YRuRhAs2 (I-4m2) | DFT-PBEsol | E_form -0.79 eV/atom
C2H3F2NO (P2_1/c) | r²SCAN+rVV10 | E_form -0.90 eV/atom
C15 ZrV2 (Fd-3m) | optB88-vdW | E_form 0.04 eV/atom
Ca3Pt4Ga7 (C2/m) | DFT-r2SCAN | E_form -0.83 eV/atom
Y2Ni7Sn3 (Cmce) | DFT-r2SCAN | E_form -0.40 eV/atom
Na2MnCl4 (Cmmm) | r²SCAN+U+rVV10 | E_form -1.90 eV/atom
BaAu3Al4 (P4/mmm) | DFT-r2SCAN | E_form -0.59 eV/atom
V6TeSe3 (Amm2) | r²SCAN+D3(BJ) | E_form -0.51 eV/atom
Ga4NSb2As (I-42m) | DFT-HSE06 | E_form -0.14 eV/atom
Cu2Sb-type Mn2Sb | DFT-PBEsol | E_form 0.10 eV/atom; vs observed: formation enthalpy -27 kJ/mol (at 298 K, by direct synthesis calorimetry)
Ag3NSeO3 (R3c) | DFT-r2SCAN | E_form -0.10 eV/atom
Tl3In3Ga2C6 (Pm) | OFR2 (remark: doubtful: it includes the strain energy of another functional's geometry) | E_form 1.02 eV/atom
CeCuSn (P6_3/mmc) | DFT-r2SCAN | E_form -0.60 eV/atom
CuInSn2O6 (R3) | RPA@r²SCAN | E_form -1.61 eV/atom
ZrSiS (P4/nmm) | SCAN | E_form -1.35 eV/atom
BaRh2In3 (Cmcm) | DFT-r2SCAN | E_form -0.56 eV/atom
Cs2PbF5 (Immm) | DFT-r2SCAN | E_form -2.63 eV/atom
Sr6Cu(CN2)2N3 (P2_1/c) | DFT-r2SCAN | E_form -0.85 eV/atom
Na3CeF8 (Pm-3m) | DFT-r2SCAN | E_form -3.14 eV/atom
IrSbTe (Pca2_1) | DFT-HSE06 (remark: doubtful: two programs disagree under PBEsol) | E_form -0.64 eV/atom
ThPt3Al2 (P6/mmm) | DFT-r2SCAN | E_form -1.10 eV/atom
BaMgAg2Au (Imm2) | DFT-r2SCAN | E_form -0.37 eV/atom
BaSrNi2O6 (P-6m2) | r²SCAN+U | E_form -1.85 eV/atom
Rh2IrSn4 (C2/m) | DFT-r2SCAN | E_form -0.36 eV/atom
SrCuGa2Sn (Imm2) | DFT (LDA) | E_form -0.42 eV/atom
Sc2O3 (R-3c) | PBE0 | E_form -3.71 eV/atom; vs observed: Sc2O3 (Ia-3): formation enthalpy -455.4 kcal/mol (298 K)
Ni2VTeSe2 (P2_1/m) | r²SCAN+rVV10 | E_form -0.48 eV/atom
La5AgS8 (I-4) | DFT-PBEsol | E_form -2.00 eV/atom
C4H12CdI2N4O4 (Fdd2) | DFT-PBEsol (remark: doubtful: it includes the strain energy of another functional's geometry) | E_form -0.60 eV/atom
Ca4Al6WO16 (I-4) | DFT-r2SCAN | E_form -3.19 eV/atom
CaPdVO5 (P-1) | DFT-r2SCAN | E_form -2.15 eV/atom
MnNiPt3 (Cmcm) | DFT-r2SCAN | E_form -0.40 eV/atom